{"compound": "La2Zr2O7", "space_group": "Fd-3m", "method": "DFT (r2SCAN)", "calculated band gap [eV]": 4.56}
{"compound": "F2 La2 O1 Se1", "space_group": "#166", "method": "DFT (r2SCAN)", "lattice constant a [Å]": 4.149, "lattice constant c [Å]": 44.59, "density [g/cm³]": 6.158, "mean distance to the nearest neighbour [Å]": 2.521, "shortest distance from F to its first shell of neighbours [Å]": 2.403, "longest distance from F to its first shell of neighbours [Å]": 2.730, "expt.": "a = 4.181, c = 44.782 Å (single crystal, single-crystal X-ray diffraction)"}
{"compound": "AgNpO4", "space_group": "P21/c", "method": "hybrid DFT (HSE06)", "calculated band gap [eV]": 1.98}
{"compound": "Ru-Ir-Ni-Al compound Ru4IrNiAl6", "space_group": "#99", "system": "Ru_{Al}^{×} center (site 2 of 6), 48-atom cell, from the pure elements", "method": "MACE-MPA-0 (machine-learned potential)", "formation energy [eV]": 3.32}
{"compound": "KSn4Se8", "space_group": "R-3m", "method": "r2SCAN+rVV10", "remark": "with spin-orbit coupling", "energy above competing phases [meV/atom]": 31}
{"compound": "strontium platinum gallium antimonide (Sr2Pt4GaSb3)", "space_group": "#115", "method": "DFT (r2SCAN)", "resistivity times mean free path along worst axis [×10⁻¹⁶ Ω m²]": 26.8}
{"compound": "LaOs2Si2", "space_group": "I4/mmm", "method": "DFT (r2SCAN)", "states at the Fermi level [per eV per atom]": 0.42}
{"compound": "Rh-Pt-Ni-Al compound RhPt2NiAl4", "space_group": "#65", "method": "HISS+SOC", "calculated band gap [eV]": 0.00}
{"compound": "Sr6SiGeO2", "space_group": "Imm2", "system": "at 1.5 GPa", "method": "DFT (r2SCAN)", "lowest optical phonon at the zone centre (negative if imaginary) [cm⁻¹]": 10.34}
{"compound": "marcasite-type ruthenium diphosphide", "space_group": "#58", "method": "Boltzmann equation in the hybrid HSE06", "share of the lattice thermal conductivity that is tunnelling between modes at 300 K by the Boltzmann equation in HSE06 [%]": 0.15, "ratio of the best direction's lattice thermal conductivity to the worst's at 300 K by the Boltzmann equation in HSE06": 1.16, "lattice thermal conductivity in its worst direction at 300 K by the Boltzmann equation in HSE06 [W/(m K)]": 49.79, "mean width of the phonons, as a share of their frequency, at 300 K by the Boltzmann equation in HSE06 [%]": 0.31, "mean lattice thermal conductivity in HSE06 at 300 K [W/(m K)]": 53.5}
{"compound": "Zr-Ta-Fe compound Zr2Ta3Fe", "space_group": "#166", "method": "DFT (r2SCAN)", "nearest neighbours (Ta–Fe) [Å]": 2.63, "nearest neighbours (Zr–Ta) [Å]": 3.06}
{"compound": "dysprosium copper arsenide (DyCuAs2)", "space_group": "#129", "method": "DFT (r2SCAN)", "states at the Fermi level per eV per atom of its element (Dy 5d)": 0.15, "states at the Fermi level per eV per atom of its element (Cu 3d)": 0.10, "states at the Fermi level per eV per atom of its element (As 4s)": 0.024, "states at the Fermi level per eV per atom of its element (As 4p)": 0.25}